Simulation summary

- La2CaSr3Te6 (C2/m, no. 12): r²SCAN+rVV10 (remark: metallic, and in good metals electrons carry most of the heat) Pugh ratio (K/G) 1.73, longitudinal elastic wave velocity (vl) 3.84 km/s, transverse sound velocity 2.20 km/s, mean sound speed 2.44 km/s, ΘD 222 K, minimum lattice thermal conductivity 0.43 W/m·K
- Rh4SrP3 (P4/mmm, no. 123): r²SCAN+SOC electronic density of states near the Fermi level (within about 0.2 eV) 0.324 states/eV per atom
- AlGa2B2P5 (Cm, no. 8): MS1 directionally averaged hole effective mass (harmonic mean) 0.321 mₑ
- Lu3AlO6 (Cmc21): r2SCAN meta-GGA maximum longitudinal piezoelectric stress coefficient 0.45 C/m2, maximum d33 over all directions 2.9 pC/N, largest piezoelectric shear constant d 6.6 pC/N, absolute value of the hydrostatic piezoelectric charge coefficient 0.3 pC/N, maximum longitudinal piezoelectric voltage coefficient g33* 24.3 mV m/N, maximum k_t² 0.6 %
- NbTa5 (Cmmm, no. 65): r2SCAN meta-GGA plasma frequency ωp 8.02 eV, square root of the mean-square Fermi velocity 5.94 ×10⁵ m/s, resistivity–mean free path product (ρλ) 4.77 ×10⁻¹⁶ Ω m², minimum plasma energy ħω_p 7.51 eV, maximum Drude plasma frequency 8.31 eV, product of resistivity and electron mean free path along the most favourable axis 4.39 ×10⁻¹⁶ Ω m²
- Cr8FeCo2CuS16 (R3m, no. 160): r2SCAN meta-GGA number of electrons in occupied 3d states per Cr atom 4.7, DOS-weighted average of E − E_VBM over occupied Cr 3d states -2.43 eV, number of electrons in occupied 3p states per S atom 4.7, DOS-weighted average of E − E_VBM over occupied S 3p states -3.50 eV
- thortveitite-type Sc2Ge2O7 (C2/m): LAK (remark: doubtful) directionally averaged hole effective mass (harmonic mean) 3.900 mₑ
- Zn2Cd3MgSe6 (P3m1, no. 156), ε_biax = +0.8% in the (11-20) plane: r2SCAN meta-GGA elastic strain energy 0.903 meV atom⁻¹, mean in-plane stress (negative in compression) 0.686 GPa
- α-quartz-type GaAsO4 (P3121), Er on Ga's site: r²SCAN with HSE06 band edges (remark: 4f levels left out) (+1/0) CTL above the VBM 1.28 eV, donor ionization energy (+1/0) 4.13 eV
- AlCuNi2 (Cmmm, no. 65): r2SCAN meta-GGA R(450 nm) 52 %, R(550 nm) 58 %, R(633 nm) 62 %, R(650 nm) 62 %
- Cu2ScAs2 (P-3m1, no. 164), slab: large: RPBE RPBE adsorption energy of CO -0.46 eV
- Zn2Tb (Imma, no. 74): r2SCAN meta-GGA V/N 19.8 Å³ per atom [expt.: volume 20.15 Å³/atom (diffraction)]
- CeLiP4O12(20-1) (C2/c, no. 15), O-terminated, with O and P beneath: r²SCAN+U E_surf 0.80 J m-2
- D03 WTa3: r2SCAN meta-GGA lightness (L*) 73, CIELAB a* 0.00, CIELAB b* -1, C* 1
- V2Sr3O8 (C2, no. 5): r2SCAN meta-GGA (remark: doubtful) directionally averaged hole effective mass (harmonic mean) 2.079 mₑ
- TaPbSe2 (P-6m2, no. 187): r2SCAN meta-GGA bulk elastic modulus 66 GPa